* Cs₂RbKBr₄ (space group No. 166): r2SCAN+rVV10 change of the mean refractive index with pressure 28.34 10⁻³ per GPa, largest stress-optic coefficient 25.9 per TPa, largest acousto-optic figure of merit for longitudinal sound 21.66 10⁻¹⁵ s³/kg, largest Brillouin figure n⁷p²/ρv 199.9 10⁻⁹ m² s/kg
* LiSr₂Fe₂N₃ (space group No. 15): r²SCAN largest atomic moment 2.44 μB, magnetisation 0.00 T, lead of parallel spins over the best other order -423 meV per magnetic atom
* Cu₂AlGaSe₄ (space group No. 82): GLLB-SC calculated band gap 1.68 eV; vs lab value: CuAl0.5Ga0.5Se2 (alloy): band gap 2.21 eV (single crystal, 10 K, from A exciton series, wavelength-modulated reflectivity)
* PuAsSe (space group No. 129): GGA-PBEsol largest atomic moment 4.62 μB, magnetisation 0.88 T, size of the spin polarisation at Fermi level 92 %, lead of parallel spins over the best other order 8 meV per magnetic atom
* rock-salt PbTe: r²SCAN density 7.96 g/cm³, energy above competing phases -297 meV/atom, cohesive energy 3.05 eV/atom; vs lab value: density 8.16 g/cm³ (altaite, 293 K), cohesive energy 465 kJ/mol (heats of formation)
* Li₂ReRu₂Rh₃ (space group No. 187): r²SCAN formation energy -0.08 eV/atom
* Ni₃Si (space group No. 221): revPBE volume 11.0 Å³/atom
* Rb₃KO₂ (space group No. 11): r²SCAN density 3.89 g/cm³, energy above competing phases 31 meV/atom, cohesive energy 2.52 eV/atom
* Bi3SbS3Te3 (space group Pm), sheet, 2 layers: PET-MAD-S 1.6+D3(BJ) (machine-learned potential) cleavage energy 0.33 J/m2
* HCl phase III: r2SCAN+D4 density 1.61 g/cm³, energy above competing phases -528 meV/atom; vs lab value: density 1.507 g/cm³ (rhombic, 81 K)
* NaZr2CO2 (space group P-3m1), wavelength: 633, thickness: 10: r²SCAN yellowness b* -25, chroma C* 25, share of sunlight that a flat surface absorbs 52 %, transmittance of daylight through a film 10 nm thick 80 %, width of the hyperbolic range of photon energy 1.54 eV, contrast of the reflectance between polarisations at 633 nm 25 points
* Mg₃Zn₄O₇ (space group No. 160), R3m ordered phase, 43% dissimilar pairs: GGA-PBEsol calculated band gap 1.10 eV
* NaTmTl₄Pb₂ (space group No. 139): PBEsol, quasi-harmonic to first order mean linear thermal expansion at 300 K by PBEsol 25.4 10⁻⁶/K, mean Grüneisen parameter at 300 K by PBEsol 2.13
* orthorhombic Cd₂SnO₄: DFT-LDA calculated smallest direct gap 0.506 eV
* PbBiPo (space group No. 129): r²SCAN volume 35.6 Å³/atom
* B₂O₃ (space group No. 167), two-dimensional crystal, 1L nanosheet: rev-vdW-DF2 cleavage energy 0.25 J/m2
* fluorite-type BaCl₂: GGA-PBEsol lowest optical phonon at the zone centre (negative if imaginary) 131.9 cm⁻¹, mean lattice thermal conductivity at 300 K 3.256 W/(m K), mean lattice thermal conductivity at 300 K with a single isotope of each element 3.289 W/(m K)
* ZnCo₂Mn₂S₅ (space group No. 156): r2SCAN+rVV10 formation energy -0.80 eV/atom
* TiTaO₄ (space group No. 36): SevenNet-l3i5 (machine-learned potential) (remark: without LO-TO splitting) highest zone-center phonon frequency 892 cm-1
* Si(SO₄)₂ (space group No. 167): r2SCAN+D4 exfoliation energy 11.9 meV/Å²
* zinc-blende GaP: GGA-PBEsol elastic constant C44 67.96 GPa, Poisson's ratio (Hill average) 0.241, Vickers hardness (empirical estimate) 8.084 GPa, longitudinal speed of sound in a polycrystal 6.136 km/s, transverse speed of sound in a polycrystal 3.585 km/s, elastic Debye temperature 435.6 K; vs lab value: C44 70.47 GPa (single crystal, 300 K), Poisson's ratio 0.305 (298 K), Knoop hardness 964 kgf/mm² (zincblende), longitudinal speed of sound 6.32 km/s (298 K), transverse speed of sound 3.75 km/s, Debye temperature 445 K (cubic, 300 K)
* BaPdS₂ (space group No. 63): r2SCAN+rVV10 with independent particles and r2SCAN+rVV10's gap electronic permittivity by independent particles 8.23, spread of the onset of absorption between polarisations 0.26 eV
* Ta₃Sb (space group No. 223): GGA-PBEsol volume 18.0 Å³/atom; vs lab value: volume 18.24 Å³/atom (diffraction)
* La₄Bi₂O₆(SO₄)Se₂ (space group No. 7): r²SCAN volume 18.1 Å³/atom